crystal  space group  case  method  remark  result  experiment
Hg5SSeTe3  R3m  -  PET-OMAD-S (machine-learned potential)  -  elastic constant C44 10.09 GPa; Poisson's ratio (Hill average) 0.373; longitudinal speed of sound in a polycrystal 2.770 km/s; transverse speed of sound in a polycrystal 1.244 km/s; elastic Debye temperature 132.2 K  -
Ge2SSeSn2Te2  Pm, no. 6  -  HSE06  doubtful: it includes the strain energy of another functional's geometry  energy of mixing from Sn2Ge2SSe3 and Sn2Ge2STe3 in the Pm structure 17.34 meV/atom  -
tetragonal PbTiO₃  -  Pb-site Tb  HSE06  further charges may be stable  zero phonon line (hole capture at charge 0) 2.86 eV; relaxation energy (hole capture at charge 0) 0.78 eV; mean phonon energy (hole capture at charge 0) 80 meV; lower bound on the Huang Rhys factor (hole capture at charge 0) 9.8; classical barrier to nonradiative capture (hole capture at charge 0) 1.38 eV; emission peak if radiative (hole capture at charge 0) 2.08 eV  -
F7HgRb4  C2/m, no. 12  -  r2SCAN shifted to the HSE06 gap  -  refractive index at 589 nm (nearly perpendicular to the ab plane) 1.26; refractive index at 589 nm (nearly perpendicular to the ac plane) 1.09; refractive index at 589 nm (at 11° from a) 1.27  -
Ge2O6Zr  P-31m, no. 162  T = 300 K  r2SCAN  -  lattice thermal conductivity 17 W/(m K); isotopically pure lattice thermal conductivity 18 W/(m K); lattice thermal conductivity in 100 nm grains 10 W/(m K); lattice thermal diffusivity 6.1 mm²/s; isochoric heat capacity 2.83 MJ/(m³ K); heat capacity weighted anharmonic linewidth percent of frequency 1.2  -
AgIn2Sr  Cmcm, no. 63  -  r2SCAN  metallic, and in good metals electrons carry most of the heat  bulk over shear modulus 1.91; longitudinal sound speed 3.45 km/s; transverse sound speed 1.92 km/s; mean sound speed 2.14 km/s; Debye temperature 215 K; minimum lattice thermal conductivity 0.46 W/(m K)  -
amorphous Al2SiO5  -  Ga on Al's site  HSE06  this method missed its lab check; a learned potential made the glass; HSE06 spreads holes too much in silica; often inside a band  standard deviation over sites of the vertical level above valence band (charge -1 to -2) 0.14 eV  -
Pd15PtSn4  P4/mmm, no. 123  -  r2SCAN  -  interband ε2 (3 eV) 12; interband ε2 (5 eV) 5.9  -
C2H4Li2N2O6S  P21/c  -  r2SCAN+rVV10  -  elastic constant (C46) 0.2 GPa  -
bcc barium  -  -  revTPSS  -  longitudinal speed of sound 2.12 km/s; transverse speed of sound 1.27 km/s; Debye temperature 101 K  longitudinal speed of sound = 2080 m/s (295 K), transverse speed of sound = 1160 m/s (W type (bcc)), Debye temperature = 110 K (compiled low-temperature limit)
CaCu4Ga2Y2  C2/m, no. 12  -  r2SCAN  -  states at the Fermi level 0.52 per eV per atom  -
C15H14FNO4  Pc, no. 7  -  r2SCAN with spin–orbit coupling  -  valence spin splitting 0.00 meV; conduction spin splitting 0.00 meV  -
Li2S3Si  Cmc21, no. 36  under 6 GPa  PBEsol  -  static permittivity 6.8  -
Au2Na2Te4Th  C2/m, no. 12  -  r2SCAN shifted to the HSE06 gap with spin–orbit coupling  -  calculated onset above band gap 0.56 eV; onset of direct absorption at 10 per μm 1.90 eV; direct absorption at 589 nm 13 per μm; efficiency of an ideal solar cell 0.5 μm thick by direct absorption 10.0 %  -
CLu2Y  P-3m1, no. 164  -  r2SCAN+D4  the magnetic order is undecided  largest atomic moment 0.13 μB; magnetisation 0.03 T; size of the spin polarisation at Fermi level 36 %  -
K4O4Os  C2/m, no. 12  -  r2SCAN  -  elastic constant (C44) 17.4 GPa; elastic constant (C55) 20.2 GPa; elastic constant (C66) 6.3 GPa; elastic constant (C15) 8.7 GPa; elastic constant (C25) 4.9 GPa; elastic constant (C35) 16.0 GPa  -
selenium dioxide  P212121, no. 19  CB electrons  r2SCAN with spin–orbit coupling  -  Seebeck coefficient at 900 K (doping 1e+18 per cm³) -804 μV/K; Seebeck coefficient at 900 K (doping 1e+19 per cm³) -605 μV/K; Seebeck coefficient at 900 K (doping 1e+20 per cm³) -407 μV/K; Seebeck coefficient at 900 K (doping 1e+21 per cm³) -212 μV/K  -
Ta6Fe5Ni  Immm  -  r2SCAN  -  net moment 0.38 μB/atom  -
CaCuSe3Y  Cmcm, no. 63  p-type conduction  HSE06 with spin–orbit coupling  -  Seebeck coefficient at 900 K (doping 1e+18 per cm³) 644 μV/K; Seebeck coefficient at 900 K (doping 1e+19 per cm³) 446 μV/K; Seebeck coefficient at 900 K (doping 1e+20 per cm³) 258 μV/K; Seebeck coefficient at 900 K (doping 1e+21 per cm³) 107 μV/K  -
GeIn2Se4Sn  P2/m, no. 10  -  MACE-MPA-0 (machine-learned potential)  -  lowest optical phonon at the zone centre (negative if imaginary) 30.19 cm⁻¹  -
Pt4Sb  Imma, no. 74  -  r2SCAN  -  absorption of a small sphere in water (400 to 700 nm) 11 μm²/μm³; absorption of a small sphere in water (700 to 1350 nm) 3.5 μm²/μm³  -
RbCaH3  Pm-3m  -  AK13  -  hole mass (harmonic mean over directions) 2.284 m_e  -
F3NPr2  C2/m, no. 12  -  r2SCAN  -  energy of formation -3.49 eV/atom  -
AuPdZn  Cm, no. 8  -  r2SCAN  -  volume 15.3 Å³/atom  -